Simulation summary

crystal  symmetry  experiment  method  vibrational entropy at 50 K [J/(mol K)]  vibrational entropy at 100 K [J/(mol K)]  vibrational entropy at 200 K [J/(mol K)]  vibrational entropy at 298 K [J/(mol K)]  vibrational entropy at 600 K [J/(mol K)]  vibrational entropy at 1000 K [J/(mol K)]
MnAs2S4  C2/m  -  r2SCAN+rVV10  26.6  76.3  163.1  224.7  341.6  429.8
double perovskite Sr2InOsO6  -  -  DFT (r2SCAN)  17  64  157  232  387  510
γ-P3N5  -  -  DFT (r2SCAN)  1.6  8.0  34.4  66.4  159.2  248.0
Ba3SeS2  P-3m1  -  r2SCAN+rVV10  36.0  100.2  189.6  246.6  349.2  425.4
Sc2S3  C2/m  Sc2S3 (Fddd): standard entropy 29.5 cal/(mol K) (298 K)  DFT (r2SCAN)  6.5  31.0  86.0  128.0  210.5  273.0
CsSmMnSe3  Cmcm  -  r2SCAN+rVV10  45.0  108.6  198.0  254.4  357.0  433.2
PtSc6O12  R-3  -  DFT (r2SCAN)  17  70  211  340  625  855
α-PbO2-type SnO2  -  SnO2 (tetragonal, P42/mnm): standard entropy 49.04 J/(mol K) (298 K)  DFT (r2SCAN)  2.4  10.8  32.4  51.9  95.7  132.0
wolframite-type ScNbO4  P2/c  -  DFT (r2SCAN)  4.2  19.8  63.6  103.2  192.0  264.6
B1 NaF  -  standard entropy 51.3 J/(mol K) (villiaumite)  DFT (r2SCAN)  1.8  10.6  32.4  49.2  82.2  107.2
Ba3SrO4  Cmmm  -  DFT (r2SCAN)  32.8  99.2  204.0  276.0  410.4  511.2
Pr3Si2O7Cl3  P2_1  -  DFT (r2SCAN)  27  98  232  338  558  738
Na2PtO3  Fddd  -  DFT (r2SCAN)  5.4  24.0  71.4  113.4  205.2  278.4
normal spinel MgGa2O4  -  -  DFT (r2SCAN)  3.5  18.9  64.4  109.9  212.8  297.5
NiSnSbO6  C2/c  -  r2SCAN+U  10.8  40.5  108.9  169.2  303.3  412.2
CdZnSi2P4  I-4  -  DFT (r2SCAN)  17.6  56.8  134.4  196.8  324.0  423.2
CaIn2O4  Fd-3m  -  DFT (r2SCAN)  9.8  35.0  94.5  146.3  254.8  340.9
CuPtTeO6  C2/c  -  DFT (r2SCAN)  10.8  38.7  102.6  160.2  290.7  399.6
Cd5Te4Se  P3m1  -  r2SCAN+rVV10  108  224  378  473  645  772
TlInS2  R-3m  -  DFT (r2SCAN)  34.0  72.8  128.4  165.6  233.2  284.0
C15 TiCo2  Fd-3m  -  DFT (r2SCAN)  5.4  23.7  60.0  86.1  136.2  173.7
SrTi4O8  P-1  -  r2SCAN+U  14  52  146  233  426  585
Na4BeAlSi4O12Cl  I-4  -  DFT (r2SCAN)  25  101  262  398  713  980
SrGe2F6  C2/c  -  DFT (r2SCAN)  47.7  111.6  214.2  288.0  434.7  546.3
Li4Ga3Si3O12Br sodalite  -  -  DFT (r2SCAN)  30  99  253  393  713  984
Ba6CeO8  Fm-3m  -  DFT (r2SCAN)  64  177  363  494  742  932
CaFeF5  P21/c  -  r2SCAN+U  14.0  49.0  119.7  174.3  285.6  372.4
Lu3BiO3  C2/m  -  DFT (r2SCAN)  31.5  82.6  161.7  219.1  332.5  419.3
AsP3  Cm  -  r2SCAN+rVV10  13.2  36.0  77.6  109.6  174.0  223.6
CaNi3(P2O7)2  P2_1/c  -  r2SCAN+U  15  73  218  343  638  893
V2O5  C2/m  V2O5 (Pmmn): standard entropy 131 J/(mol K) (298.15 K, evaluated compilation)  r2SCAN+rVV10  7.7  29.4  80.5  124.6  224.0  306.6
Ba4TeSeI2  P2/m  -  r2SCAN+rVV10  83.2  188.8  317.6  395.2  533.6  635.2